orthorhombic In2Ga3As3S3 in Pmm2 by HSE06 hybrid DFT → calculated least direct gap 1.66 eV
tetragonal lanthanum oxytelluride in I4/mmm by vdW-DF3-opt2 → formation energy -3.16 eV/atom
monoclinic Ag5TeO6 in C2/m by r2SCAN meta-GGA → unscreened plasma energy of free electrons 1.79 eV, least unscreened plasma energy over polarisations 0.54 eV, sunlight absorbed by an opaque piece 75 %, daylight through a 10 nm film 75 %, width of hyperbolic range 0.38 eV, mean interband ε2 from 800 to 2500 nm 7.6
CsBaFe3F12 in C2/c by r²SCAN+U → volume 15.9 Å³/atom [experimental value: volume = 15.68 Å³/atom (130 K, diffraction)]
C12H12Br2CdN2O2 in P-1 by r²SCAN+rVV10 (remark: without LO-TO splitting) → highest zone-center phonon 3200 cm-1
Sn7Ge in I-42m by AM05 → volume 25.8 Å³/atom
orthorhombic NiRh3Ge in Cmcm by r2SCAN meta-GGA → field gradient Vzz (Ni) 0.33 ×10²¹ V/m², field gradient's asymmetry (Ni) 0.97, quadrupole coupling size (Ni) 1.30 MHz, highest NQR line (Ni) 0.743 MHz, field gradient Vzz (Ge) -2.15 ×10²¹ V/m², field gradient's asymmetry (Ge) 0.98
cubic AcMn3Ga4O12 in Im-3 by HSE06 hybrid DFT → calculated band gap 4.32 eV